DFT results

ordered W0.75Mo0.25Se2 in P-6m2, No. 187
functional: r²SCAN + spin-orbit coupling
remark: The undoped crystal's own electrons and holes change the coefficient by 10 μV/K or more up to 10¹⁸ per cm³ at 900 K, and the second set's often at heavier doping and lower temperature too. Those values hang on the gap, and on giving electrons and holes the same relaxation time. r2SCAN usually makes a gap too narrow. HSE06 gives these bands a gap of 1.31 eV
a-axis electrical conductivity per relaxation time σ/τ of the undoped material at 600 K: 0.00071 ×10¹⁸ per Ω m s
a-axis electrical conductivity per relaxation time σ/τ of the undoped material at 900 K: 0.033 ×10¹⁸ per Ω m s

Sr6Co3ScO12 (strontium cobalt scandium oxide) in P1, No. 1
functional: HSE
calculated energy gap: 2.83 eV

AlAs (aluminum arsenide) in Pbam, No. 55
functional: DD-r²SCANH with spin-orbit coupling
calculated energy gap: 2.48 eV
observed: AlAs (F-43m): band gap 2.17 eV (300 K, indirect)

Ca2Ge(PO4)2·2H2O in P-1
functional: r²SCAN
band gap E_g neglecting spin-orbit coupling (r2SCAN): 4.28 eV

Ti2RhGa2 in P4/mbm
functional: r²SCAN
unscreened free-electron (Drude) plasma energy: 2.85 eV
smallest eigenvalue of the unscreened plasma frequency tensor: 2.29 eV
ħω of the lowest plasmon: 17.15 eV
solar absorptance of an opaque sample: 44 %
luminous transmittance of a 10 nm thick film: 19 %
width of the hyperbolic region: 0.00 eV

Cr3Se8 (chromium selenide) in R-3, No. 148
functional: r²SCAN
mean Cr Bader volume: 10.9 Å³
mean Se Bader volume: 24.7 Å³

Li2US3 in C2/m
functional: r²SCAN
closest Li–S contact distance: 2.66 Å
closest U–S contact distance: 2.69 Å

Fm-3m Pt(111)/P63mc ZnS(0001)A [4H polytype] junction
functional: r²SCAN+rVV10
minimum interfacial distance: 2.20 Å
dipole potential step across the interface: -0.04 eV

Mn-Fe-Rh compound Mn2FeRh in I-4m2, No. 119
functional: r²SCAN + spin-orbit coupling
total spin magnetisation (μ₀M_spin): 0.71 T

SiO2(amorphous)/HfO2(largely crystalline) with a layer of 75% Th–25% Sr mixed oxide
functional: r²SCAN with HSE06's opening
remark: a learned potential made the glass
calculated slab band gap: 4.918 eV

Sn2SiF8 in C2/m, No. 12, conduction-band electrons
functional: r²SCAN + spin-orbit coupling
thermopower S with 1e+18 carriers/cm³ at 900 K: -761 μV K⁻¹
thermopower S with 1e+19 carriers/cm³ at 900 K: -563 μV K⁻¹
thermopower S with 1e+20 carriers/cm³ at 900 K: -364 μV K⁻¹
thermopower S with 1e+21 carriers/cm³ at 900 K: -163 μV K⁻¹

L12 TiAl3, uniaxial strain ε = -3% along [110]
functional: HSE
average volume per atom: 15.2 Å³/atom

Li2CeNpSe4 (lithium cerium neptunium selenide) in P2/m, No. 10
functional: r²SCAN
splitting between the top valence band and the next same-spin band: 0.00 eV
energy distance to the opposite-spin VBM: 1.56 eV

BaSr3Bi2O (barium strontium bismuth oxide) in I4mm, No. 107, conduction-band electrons
functional: r²SCAN + spin-orbit coupling
remark: The undoped crystal's own electrons and holes change the coefficient by 10 μV/K or more up to 10¹⁸ per cm³ at 900 K, and the second set's often at heavier doping and lower temperature too. Those values hang on the gap, and on giving electrons and holes the same relaxation time. r2SCAN usually makes a gap too narrow. HSE06 gives these bands a gap of 0.68 eV
thermopower S with 1e+18 carriers/cm³ at 300 K: -321 μV K⁻¹
thermopower S with 1e+19 carriers/cm³ at 300 K: -144 μV K⁻¹
thermopower S with 1e+20 carriers/cm³ at 300 K: -45 μV K⁻¹

Sr2Cu4InGe3 (strontium copper indium germanide) in P-4m2, No. 115
functional: r²SCAN
width of the hyperbolic region: 0.00 eV
mean ε2 over 800–2500 nm (interband only, no Drude term): 27

LaCoH4 (lanthanum cobalt hydride) in Cmcm, No. 63
functional: r²SCAN
energy above hull (E_hull): 0.0 meV per atom
cohesive energy per atom: 3.55 eV per atom
density: 5.83 g/cm³

Sr3NF3 in Pm-3m, No. 221, (100) slab, Sr2NF termination above SrF2, from the bulk band edges
functional: r²SCAN
surface ionization potential (IP): 2.25 eV

Ca2Ga2GeO7 in P21, No. 4
functional: r²SCAN
calculated E_g of the non-polar reference phase: 3.58 eV

CuSn2S4 in Fd-3m
functional: r²SCAN
Im ε_inter at ħω = 3 eV: 5.7
Im ε_inter at ħω = 5 eV: 10

Fr3CeF6 (francium cerium fluoride) in C2/m, No. 12
functional: HSE
highest Ce on-site moment magnitude within atom-centered spheres: 0.93 μ_B

C6H9FO4 in P212121, at 2 GPa
functional: r²SCAN+D4
calculated energy gap: 4.58 eV

Ba-Au-In compound Ba2AuIn5 in Cmcm, No. 63
functional: r²SCAN
calculated energy gap: 0.00 eV

V-Co-Ni compound VCoNi2 in I-4m2, No. 119
functional: r²SCAN
closest Co–Ni contact distance: 2.49 Å
closest V–Co contact distance: 2.49 Å
closest V–Ni contact distance: 2.49 Å

P-AuBr, holes
functional: r²SCAN + spin-orbit coupling
thermopower S with 1e+18 carriers/cm³ at 600 K: 699 μV K⁻¹
thermopower S with 1e+19 carriers/cm³ at 600 K: 501 μV K⁻¹
thermopower S with 1e+20 carriers/cm³ at 600 K: 304 μV K⁻¹
thermopower S with 1e+21 carriers/cm³ at 600 K: 116 μV K⁻¹

RbNp2Cl11 (rubidium neptunium chloride) in Ibam, No. 72
functional: r²SCAN+U
energy above hull (E_hull): 64 meV per atom
density: 3.02 g/cm³

Pd5SnGe (palladium tin germanide) in P4/mmm, No. 123, neutral tin-site vacancy (V_Sn), vs. pure elements, 28 atoms/cell
functional: HSE
remark: doubtful: it includes the strain energy of another functional's geometry
E_form: 3.74 eV

L12 Pt3In
functional: GGA-PBEsol
average volume per atom: 15.9 Å³/atom
observed: volume 15.86 Å³/atom (diffraction)

BaMgBiSb (barium magnesium bismuth antimonide) in I4/mmm, No. 139, 121Sb nuclear gamma resonance (NGR) spectrum
functional: r²SCAN+rVV10
antimony isomer shift referenced to InSb: 1.09 mm/s
e²qQ for Sb: -0.79 mm/s
EFG V_zz (Sb): 1.81 ×10²¹ V/m²
Sb-site field-gradient asymmetry parameter: 0.00

CaLa2YIr in P4/mmm
functional: r²SCAN
magnetic moment per atom: 0.00 μB per atom

GeSi64 in P-43m, No. 215, for T = 600 K
functional: r²SCAN
remark: metallic, and in good metals electrons carry most of the heat; the lattice part leaves out scattering by electrons, so may be too high
lattice thermal conductivity (k_L): 6.1 W/m-K
lattice thermal conductivity without isotope scattering: 6.1 W/m-K
polycrystalline lattice thermal conductivity (100 nm grain size): 5.2 W/m-K
lattice thermal diffusivity (D_lat): 3.1 mm²/s
volumetric heat capacity at constant volume: 1.95 MJ/(m³ K)
heat-capacity-weighted relative anharmonic linewidth (% of phonon frequency): 1.7

ordered Sr2.5Ca0.5As2 in Immm, No. 71
functional: r²SCAN+rVV10
L* value: 62
colour parameter a*: -3
CIE b*: -2
chroma (C*_ab): 4

Mg-Ru-Al compound MgRuAl11 in C2/m, No. 12
functional: r²SCAN
ΔE_f: -0.11 eV per atom